Li6Mn2ON2S (P4mm) by r2SCAN meta-GGA → maximum on-site magnetic moment 3.43 Bohr magnetons, volume magnetization μ$_{0M}$ 0.00 T, energy advantage of parallel spin alignment over the best alternative arrangement -906 meV per magnetic atom
Ti$_3$Ca$_4$Sr$_4$Ge$_5$O$_{24}$ (I4$_1$/a) by r2SCAN meta-GGA → magnetization M 0.00 μB per atom
SnS$_2$/MoO$_3$ heterobilayer by HSE06 with r2SCAN's spin-orbit shift → theoretical E$_g$(MoO$_3$) 3.037 eV, theoretical E$_g$(SnS$_2$) 2.457 eV
ThCr2Si2-type BaRu2As2 (I4/mmm), (001) surface, ending in half a plane of Ba over As by r2SCAN meta-GGA → Δz of surface Ba (positive away from the slab center) -0.43 Å
amorphous Zn78W15In7 oxide by r2SCAN meta-GGA (remark: a learned potential made the glass) → static relative permittivity ε$_r$ 15.415
CaY2Pt3 (P4/mmm), on the lattice of CaSc2Pt3 by SCAN → theoretical band gap 0.00 eV
TaGe2 on 4H-SiC(0001) by r2SCAN meta-GGA → interfacial energy γ 2.27 J/m^2
ZnIr$_4$B$_3$ (Pmmm), 193Ir Mössbauer spectroscopy by r2SCAN meta-GGA → site-averaged isomer shift δ$_{IS}$ (rel. to Ir metal) -0.48 mm/s
cubic CoGa (110) contact to B1 MgO (100) by r2SCAN+rVV10 with HSE06 band edges (remark: this method failed a lab check: a barrier's change between two metals on one substrate) → barrier height Φ$_{Bn}$ 3.85 eV, barrier height Φ$_{Bp}$ 2.84 eV
SnCrAgSe$_4$ (Imma) by r2SCAN meta-GGA → principal EFG component V$_{zz}$ at the Sn site -2.97 ×10²¹ V/m², electric field gradient asymmetry η at the tin nucleus 0.26
Hf3NiIr2Ga2Al (Amm2) by r2SCAN meta-GGA (remark: metallic, and in good metals electrons carry most of the heat) → bulk modulus divided by modulus of rigidity 2.00, longitudinal speed of sound 4.80 km/s, transverse sound velocity 2.63 km/s, mean sound speed 2.93 km/s, Debye temperature θ$_D$ 344 K, κ$_{ph}$,min 0.87 W/m·K
ZrRb$_2$At$_6$ (Fm$\bar{3}$m) by r2SCAN shifted to the HSE06 gap + SOC → n(0) 2.45, high-frequency dielectric constant ε$_∞$ 5.98, refractive index n (λ = 589 nm) 2.73, lowest photon energy with direct absorption coefficient α$_{dir}$ ≥ 1 μm⁻¹ 1.58 eV, theoretical onset energy in excess of the band gap E$_g$ 0.00 eV, lowest photon energy with direct absorption coefficient α$_{dir}$ ≥ 10 μm⁻¹ 1.80 eV
Ba3As2P (P-62m) by HSE06 hybrid DFT → theoretical min. direct gap 1.145 eV
BeSiAsP (Cc), O substituting for As by r2SCAN with HSE06 band edges → (0/+1) thermodynamic transition level above the valence band edge 1.18 eV, (0/+1) thermodynamic transition level below the conduction band edge 0.53 eV, (-1/0) thermodynamic transition level above the valence band edge 1.28 eV, (-1/0) thermodynamic transition level below the conduction band edge 0.43 eV
V3Mo2 (R-3m), (11-20) surface, 8.5 Å film by r2SCAN meta-GGA → WF 4.66 eV
pyridine iodine monochloride (C$_5$H$_5$NICl) (P2$_1$/m) by r2SCAN+rVV10 → E$_{hull}$ 253 meV per atom, crystal binding energy relative to isolated atoms 4.54 eV atom⁻¹, ρ 2.23 g cm⁻³, formation energy per atom including spin-orbit coupling -0.095 eV atom⁻¹
a-GeSeS (atomic ratio Ge:Se:S = 10:76:14) by r2SCAN+rVV10 (remark: a learned potential made the glass) → isochoric specific heat capacity from harmonic phonons at 100 K 0.235 J g⁻¹ K⁻¹, isochoric specific heat capacity from harmonic phonons at 150 K 0.281 J g⁻¹ K⁻¹, isochoric specific heat capacity from harmonic phonons at 200 K 0.305 J g⁻¹ K⁻¹, isochoric specific heat capacity from harmonic phonons at 250 K 0.318 J g⁻¹ K⁻¹, isochoric specific heat capacity from harmonic phonons at 300 K 0.326 J g⁻¹ K⁻¹, isochoric specific heat capacity from harmonic phonons at 400 K 0.335 J g⁻¹ K⁻¹
TiSeO$_3$F$_2$ (P2$_1$/c) by r2SCAN+rVV10 → b-axis hole effective mass 3.2 mₑ, hole effective mass along the c axis 3.8 mₑ, effective hole mass m$_h$ along the reciprocal axis a* 4.4 mₑ
TiBaGe$_3$O$_9$ (P$\bar{6}$c2) by r2SCAN meta-GGA → E$_{hull}$ 19 meV per atom, crystal binding energy relative to isolated atoms 5.54 eV atom⁻¹, ρ 4.42 g cm⁻³
ZrCa$_2$O$_4$ (Pbam), La substituting for Ca, in the growth that favours it most by r2SCAN with HSE06 band edges (remark: further charges may be stable) → defect formation energy at mid-gap -1.24 eV
TaSrTlS$_4$ (P2$_1$/m) by r2SCAN+rVV10 (remark: elastically unstable) → ρ 5.08 g cm⁻³
Li2TaNbO6 (P4mm) by r2SCAN meta-GGA (remark: signs depend on the cell's orientation) → bare electronic contribution to r$_{51}$ 1.90 pm/V, bare electronic contribution to r$_{33}$ 2.15 pm/V, bare electronic contribution to r$_{13}$ 1.72 pm/V
Na2BeSiO4 (P21/c), Li on Be's site by r2SCAN with HSE06 band edges (remark: further charges may be stable) → no-phonon line energy for electron trapping by the defect in charge state 0 4.42 eV, E$_{rel}$ (e⁻ capture at q = 0) 1.43 eV, average phonon energy for electron capture in charge state 0 75 meV, lower bound on the Huang–Rhys factor S for electron capture in charge state 0 19.0, classical CC-diagram barrier to nonradiative electron trapping by a defect of charge 0 1.56 eV, free-to-bound emission peak (radiative electron capture, initial q = 0) 2.99 eV
Zn$_2$Cd$_3$S$_4$Te (Imm2), neutral Te-on-Zn antisite (next to 4 S), 30-atom cell, from the pure elements by AM05 (remark: doubtful: it includes the strain energy of another functional's geometry) → defect formation enthalpy ΔH$_f$ 2.78 eV
interface between Ni and InGaAs$_2$ (001) by r2SCAN with HSE06 band edges (remark: this method failed a lab check: a barrier's change between two contacts on one III–V crystal; this method failed a lab check: a barrier's change between two nitrides or other such compounds on Si or Ge) → barrier height Φ$_{Bp}$ 0.47 eV
AlZn$_3$Pt$_4$Ca$_2$ (P$\bar{4}$m2) by r2SCAN meta-GGA → shear modulus of elasticity 28.0 GPa, Young's modulus E 77.4 GPa, Poisson's ratio 0.38, ρ 9.77 g cm⁻³, hydrostatic bulk modulus 107 GPa, universal elastic anisotropy index 0.27
Re$_2$CaBa$_3$N$_6$ (P$\bar{3}$m1) by r2SCAN shifted to the HSE06 gap → RI at 589 nm (polarization ⊥ c) 2.46, refractive index along the c axis at 589 nm 2.38
(C8H12N2)(C2H2O4) (P-1) by r2SCAN+rVV10 → average volume per atom 8.3 Å³ per atom [observed: volume = 8.90 Å³/atom (100 K, diffraction)]
Cu$_2$BaTe$_2$ (Pnma) by r2SCAN+rVV10 → E$_{hull}$ 16 meV per atom, crystal binding energy relative to isolated atoms 3.97 eV atom⁻¹, ρ 6.81 g cm⁻³, formation energy per atom including spin-orbit coupling -0.860 eV atom⁻¹
Y$_5$La$_4$ (I4/mmm) by r2SCAN meta-GGA → volume magnetization μ$_{0M}$ 0.028 T, spin polarisation P(E$_F$) 19 %
Ga$_2$Co$_5$Fe (I4/mmm), (100) surface by r2SCAN meta-GGA → WF 4.78 eV
Mg2Ni7P4 (Pmn21) by r2SCAN meta-GGA → per-atom electron population of the occupied Ni(3d) states 8.9, mean energy of the filled nickel 3d states measured from the Fermi level -2.57 eV, per-atom electron population of the occupied P(3p) states 4.1, mean energy of the filled phosphorus 3p states measured from the Fermi level -5.35 eV